Simulation summary

Within GGA-PBEsol, NaAlSi (space group #129) (-2% biaxial strain in the (001) plane) is found to have a lattice parameter a of 4.024 Å, a lattice constant c of 7.387 Å, a theoretical density of 2.167 g/cc, a mean distance to the closest neighbouring atom of 2.716 Å, a distance from sodium to the closest atom in its first coordination shell of 3.062 Å and a d_max from Na to its first coordination shell of 3.485 Å. In experiments on unstrained NaAlSi (anti-PbFCl type, P4/nmm), a = 4.122, c = 7.363 Å (single crystal, single-crystal XRD).
GaBP₂ (space group #160) (+3% uniaxial strain along [11-20]) was studied in GGA-PBEsol, where its lattice parameter a equals 3.517 Å, its lattice constant c equals 17.51 Å, its theoretical density equals 3.718 g/cc, its mean distance to the closest neighbouring atom equals 2.065 Å, its distance from boron to the closest atom in its first coordination shell equals 1.955 Å and its d_max from B to its first coordination shell equals 2.152 Å.
WMoN₂ (space group #25) was studied in GGA-PBEsol, where its lattice parameter a equals 2.843 Å, its lattice parameter b equals 2.849 Å, its lattice constant c equals 4.934 Å, its theoretical density equals 12.79 g/cc and its mean distance to the closest neighbouring atom equals 2.159 Å.
Within PBE+D3(BJ), orthorhombic SiS2 (space group Ibam) (+2.4% uniaxial strain along [100]) is found to have a lattice parameter a of 5.514 Å, a lattice parameter b of 9.336 Å, a lattice constant c of 5.528 Å, a theoretical density of 2.152 g/cc, a mean distance to the closest neighbouring atom of 2.142 Å and a distance from sulfur to the closest atom in its first coordination shell of 2.142 Å. Experimentally, SiS2 (Ibam) has a = 5.564 Å (structure determination, on the paper's own axes). Experimentally, unstrained SiS2 (orthorhombic, Ibam) has a density of 2.04 g/cm³.
YGa₂ (space group #191) was studied in r2SCAN meta-GGA, where its lattice parameter a equals 4.172 Å, its lattice constant c equals 4.144 Å, its theoretical density equals 6.069 g/cc and its mean distance to the closest neighbouring atom equals 2.665 Å. When it is measured, a = 4.217, c = 4.111 Å (diffraction).
rock-salt potassium chloride was studied in GGA-PBEsol, where its lattice parameter a equals 6.247 Å, its theoretical density equals 2.031 g/cc, its mean distance to the closest neighbouring atom equals 3.123 Å and its K–neighbour distance averaged over the 6 closest atoms equals 3.123 Å. In the lab, it shows a = 6.29 Å (298 K) and a density of 1.99 g/cm³ (300 K).
Within GGA-PBEsol, AlBNP (space group P3m1) (+1% uniaxial strain along [11-20]) is found to have a lattice parameter a of 3.157 Å, a lattice constant c of 5.297 Å, a theoretical density of 2.987 g/cc, a mean distance to the closest neighbouring atom of 1.767 Å, a distance from boron to the closest atom in its first coordination shell of 1.594 Å and a d_max from B to its first coordination shell of 1.594 Å.
Within GGA-PBEsol, B4As3Sb (space group Cm) (-1% biaxial strain in the (001) plane) is found to have a lattice parameter a of 11.36 Å, a lattice parameter b of 3.425 Å, a lattice constant c of 6.022 Å, a theoretical density of 5.606 g/cc, a mean distance to the closest neighbouring atom of 2.072 Å and a distance from boron to the closest atom in its first coordination shell of 2.033 Å.
Within GGA-PBE, nitrogen replacing oxygen (N_{O}) (next to 1 Ta) in barium iron tantalate (space group #123) (4.17% N) is found to have a lattice parameter a of 4.030 Å, a lattice constant c of 8.477 Å, a ⟨dNN⟩ at the dopant site of 1.808 Å and a volumetric strain based on volume per atom of 0.073 %.
Within GGA-PBE, HfNbCN (space group #160) is found to have a lattice parameter a of 3.191 Å, a lattice constant c of 15.73 Å, a theoretical density of 10.68 g/cc, a mean distance to the closest neighbouring atom of 2.245 Å and a Nb–neighbour distance averaged over the 6 closest atoms of 2.256 Å.
zinc-blende gallium arsenide was studied in GGA-PBEsol, where its lattice parameter a equals 5.661 Å, its theoretical density equals 5.296 g/cc, its mean distance to the closest neighbouring atom equals 2.451 Å and its Ga–neighbour distance averaged over the 4 closest atoms equals 2.451 Å. Experiment gives it a = 5.653 Å (300 K, bulk) and a density of 5.316 g/cm³ (zincblende, 300 K).
W₂Mo (space group #164) was studied in GGA-PBEsol, where its lattice parameter a equals 4.451 Å, its lattice constant c equals 2.724 Å, its theoretical density equals 16.48 g/cc and its mean distance to the closest neighbouring atom equals 2.724 Å.
Within GGA-PBEsol, antiperovskite La3InN (space group Pm-3m) is found to have a lattice parameter a of 5.065 Å, a theoretical density of 6.972 g/cc and a mean distance to the closest neighbouring atom of 2.742 Å. In experiments on it, a = 5.128 Å and the density is 6.821 g/cm³ (cubic, calculated from X-ray lattice parameter).
Within PBE+D3(BJ), phosphorus replacing sulfur (P_{S}) in Mo₂SSe₃ (space group #156) (1 in 4) is found to have a lattice parameter a of 3.256 Å, a lattice constant c of 12.36 Å, a doped-site bond distance d_avg, averaged over the 3 nearest neighbours of 2.415 Å and a volumetric strain based on volume per atom of -0.947 %.
Nitrogen replacing sulfur (N_{S}) in NbSTe (space group #187) (1 in 8) was studied in PBE+D3(BJ), where its lattice parameter a equals 3.369 Å, its lattice constant c equals 12.96 Å, its doped-site bond distance d_avg, averaged over the 3 nearest neighbours equals 2.040 Å and its volumetric strain based on volume per atom equals -1.163 %.
Within GGA-PBEsol, WMo₃Ir₂Pt₂ (space group #25) (+2.4% uniaxial strain along [010]) is found to have a lattice parameter a of 4.410 Å, a lattice parameter b of 5.602 Å, a lattice constant c of 4.830 Å, a theoretical density of 17.34 g/cc, a mean distance to the closest neighbouring atom of 2.724 Å and a distance from molybdenum to the closest atom in its first coordination shell of 2.723 Å.